Computed values

When hexagonal LuEuSi4N7 (space group P63mc) is calculated with r2SCAN, the calculated VBM–CBM gap is 0.9 eV.

When cubic CsCdCl3 (space group Pm-3m) is calculated with B3PW91, the calculated VBM–CBM gap is 3.3 eV. When CsCdCl3 (P63/mmc) is measured, the optical gap is 4.75 eV (optical absorption).

When orthorhombic Ga6InAs5Sb2 (space group Imm2) (+2% equibiaxial strain in (001), other strain components zero) is calculated with r2SCAN+SOC (remark: doubtful: so small a gap may close between the k-points), the calculated VBM–CBM gap is 0.0 eV.

We ran PBEsol on trigonal AgRbSiCl6 (space group P312) (pressure: 4 GPa) and found that its calculated VBM–CBM gap is 2.5 eV.

We ran HSE06 on triclinic Mn3Cr2NbP6O24 (space group P1) and found that its calculated VBM–CBM gap is 1.5 eV.

When rhombohedral Rh3Se8 (space group R-3) is calculated with r2SCAN, the calculated VBM–CBM gap is 0.0 eV.

We ran HSE06 on monoclinic Fe3Se4S2 (space group Pm) and found that its calculated VBM–CBM gap is 1.5 eV.

When cubic Al4Sb3As (space group P-43m) is calculated with DD-RSH-CAM with spin-orbit coupling, the calculated VBM–CBM gap is 1.3 eV.

When tetragonal SnMo3 (space group P4/mmm) is calculated with N12, the calculated VBM–CBM gap is 0.0 eV.

When rhombohedral ZrBi2CaO6 (space group R3) is calculated with HSE06, the calculated VBM–CBM gap is 4.3 eV.

When Pd2VSe4 (space group C2/m) is calculated with HSE06, the calculated VBM–CBM gap is 0.0 eV.

We ran GW (G0W0 from r2SCAN) on rhombohedral Ga4HgAs4S (space group R3m) and found that its calculated VBM–CBM gap is 1.1 eV.